## CaHgSiO4·H2O in Cc
r2SCAN meta-GGA results
volume: 12 Å³/atom

## SiBr4 in I-42m
HSE06+D3 results
volume: 38 Å³/atom
experiment: SiBr4 (P21/c): volume 33.91 Å³/atom (147 K, diffraction)

## Ge2Pt7Si2 in P3m1
r2SCAN meta-GGA results
volume: 16 Å³/atom

## As2La6S3Si in C2/m
r²SCAN+rVV10 results
volume: 28 Å³/atom

## Rb2CrSnCl6 in C2/m
r²SCAN+U+rVV10 results
volume: 28 Å³/atom

## Cr2Ta5V in I4/mmm, +4.5% isotropic strain within the (110) plane
DFT (PBEsol) results
volume: 16 Å³/atom

## CaHfK2Se4 in P2/m
PET-MAD-S 1.6 (machine-learned potential) results
volume: 28 Å³/atom

## MnO4Ti in P21/c
DFT (PBEsol) results
volume: 10 Å³/atom